Simulation summary

At the r²SCAN level, Ra2InTaO6 (space group Fm-3m) shows an energy of formation of -2.90 eV per atom.

According to r²SCAN, La2Pd3GaSi4 (space group P-4m2) (remark: metallic, and in good metals electrons carry most of the heat) has a bulk over shear modulus of 2.43, a longitudinal sound speed of 5.15 km/s, a transverse sound speed of 2.66 km/s, a mean sound speed of 2.97 km/s, a Debye temperature of 335 K and a minimum lattice thermal conductivity of 0.83 W/(m K).

At the r²SCAN level, MgZn2O3 (space group P-3m1) (+0.8% biaxial strain in the (0001) plane) shows an energy relative to the unstrained cell of 1.317 meV/atom and a mean in-plane stress, positive in tension of 2.804 GPa.

At the r²SCAN+rVV10 shifted to the HSE06 gap level, Sn$_2$EuI$_6$ (space group R$\bar{3}$m) shows a refractive index at 589 nm (across c) of 2.38 and a refractive index at 589 nm (along c) of 2.29.

According to r²SCAN, cubic perovskite PaKO$_3$ has an energy of formation of -3.37 eV per atom.

At the r²SCAN with HSE06 band edges level, substitutional chlorine on the oxygen site in alpha-LaB$_3$O$_6$ (site 8f at 0.2 0.42 0.5, in the growth that favours it most) shows a formation energy with Fermi level in mid gap of 2.08 eV.

According to r²SCAN, Ga$_4$InP$_3$As$_2$ (space group R3m) (+1.5% uniaxial strain along [11-20], other dimensions held) has an energy relative to the unstrained cell of 2.227 meV/atom and a uniaxial stress, positive in tension of 2.102 GPa.

At the r²SCAN+rVV10 level, DyNaSe$_2$ (space group R$\bar{3}$m) (at 300 K) shows a frequency below which heat is carried (50%) of 67 cm-1 and a frequency below which heat is carried (90%) of 140 cm-1.

According to r²SCAN, InPd$_5$Si (space group P4/mmm) has a bulk modulus of 168 GPa.

At the r²SCAN level, GaFe$_8$Ta$_3$ (space group P3m1) shows a resistivity times mean free path along worst axis of 26.5 ×10⁻¹⁶ Ω m² and a spin polarisation of current of -6 %.

According to r²SCAN with HSE06 band edges, substitutional chromium on the tellurium site in SrGeTeO$_6$ (space group P312) (remark: further charges may be stable) has a transition level above valence band (-1/-2) of 3.98 eV and a transition level below conduction band (-1/-2) of 1.14 eV.

According to r²SCAN+rVV10, Mn5Te8 (space group C2/m) has a resistivity times mean free path along worst axis of 33.1 ×10⁻¹⁶ Ω m² and a spin polarisation of current of 90 %.

At the r²SCAN+D3(BJ)-ATM level, a neutral mercury-on-sulfur antisite (site 1 of 5) in ZnHg$_3$CdS$_5$ (space group Cm) (30-atom cell) (remark: doubtful) shows a net spin moment of the cell of 0.375 μB and a largest spin moment on one atom of 0.044 μB.

According to HSE06, Mo$_2$Nb (space group Cmcm) has a computed band gap of 0.00 eV.

At the PBEsol+DMFT level, Ni$_2$AlCu$_3$O$_6$ (space group C2/m) shows a largest lasting moment of a d shell in the paramagnet of 1.667 μB and a largest instantaneous moment of a d shell of 1.776 μB.

According to r²SCAN, a (100)-oriented surface of Ga$_3$Co$_4$Ge (space group P4/mmm) (terminated by half a plane of Co, with Ga$_3$Ge beneath) has a surface energy of 1.96 J/m².

According to DD-RSH-CAM, AlKO$_2$ (space group I$\bar{4}$2d) has a computed excess of the least direct gap over the band gap by DD-RSH-CAM of 0.00 eV.

At the r²SCAN level, WScB$_4$ (space group Immm) shows a colour CIELAB (L*) of 78, a colour CIELAB (a*) of -5, a colour CIELAB (b*) of 2 and a colour CIELAB (C*) of 5.

According to r²SCAN, Ni$_4$CaAs$_3$ (space group P4/mmm) has a field gradient Vzz (Ca) of -0.49 ×10²¹ V/m², a field gradient's asymmetry (Ca) of 0.00, a quadrupole coupling size (Ca) of 0.484 MHz, a highest NQR line (Ca) of 0.104 MHz, a field gradient Vzz (Ni) of -2.18 ×10²¹ V/m² and a field gradient's asymmetry (Ni) of 0.39.

At the r²SCAN level, Ga$_3$PdLa$_2$ (space group Fmmm) shows an elastic constant (C11) of 64.5 GPa, an elastic constant (C12) of 61.9 GPa, an elastic constant (C13) of 66.0 GPa, an elastic constant (C22) of 133 GPa, an elastic constant (C23) of 50.6 GPa and an elastic constant (C33) of 135 GPa.

At the r²SCAN level, the (112) surface of Ta2Ge (space group I4/mcm) (ending in Ta over Ta2Ge2) shows an outer atoms move out from slab middle (Ta) of -0.55 Å.

At the r²SCAN level, the (111) face of monoclinic TcNi2B2 (space group C2/m) (non-spin-polarized) shows a work function of 5.03 eV.

At the r²SCAN+rVV10 shifted to the HSE06 gap level, C$_8$H$_{13}$CdCl$_2$N$_5$O$_4$ (space group P$\bar{1}$) shows a refractive index at 589 nm (at 30° from a) of 1.60, a refractive index at 589 nm (at 58° from c) of 1.84 and a refractive index at 589 nm (at 38° from b) of 1.87.

At the r²SCAN+rVV10 level, C$_{12}$H$_{24}$Cl$_2$CuMn$_2$N$_4$O$_8$ (space group P$\bar{1}$) shows an other spins edge below the valence band top of 0.00 eV and an other spins edge above the conduction band bottom of 1.79 eV.

According to r²SCAN, Ag$_4$CuMg$_3$ (space group I4/mmm) has an energy of formation of -0.12 eV per atom.

At the r²SCAN+U level, AlCrTiO6 (space group P42nm) shows a mean Bader basin volume (Al) of 3.2 Å³, a mean Bader basin volume (Cr) of 6.3 Å³, a mean Bader basin volume (Ti) of 6.7 Å³ and a mean Bader basin volume (O) of 11.6 Å³.

At the r²SCAN level, ZnAgRbS$_2$ (space group Cmme) shows a mean electron mass of 0.37 electron masses.

According to LDA, Co$_2$Np (space group Fd$\bar{3}$m) (+2.25% biaxial strain in the (001) plane) has a net moment of 0.62 μB per atom.

According to MACE-MPA-0 (machine-learned potential), L12 Fe$_3$Ge (-2% uniaxial strain along [001]) has a volume of 12.2 Å³ per atom. Experimentally, unstrained Fe3Ge (P63/mmc) has a volume of 12.21 Å³/atom (diffraction).

At the r²SCAN level, Pb$_3$Ag$_7$ (space group C2/m) shows a mean distance from the Pb site to its 12 nearest neighbours of 3.108 Å.

According to PBEsol, AlGa$_4$BN$_6$ (space group R3) (-2% uniaxial strain along [0001]) has a computed smallest direct gap of 2.804 eV.

At the r²SCAN+rVV10 level, Cu$_2$AgCsCl$_4$ (space group I222) shows a mean Bader charge (Cs) of 0.86 e, a mean Bader charge (Ag) of 0.57 e, a mean Bader charge (Cu) of 0.54 e and a mean Bader charge (Cl) of -0.63 e.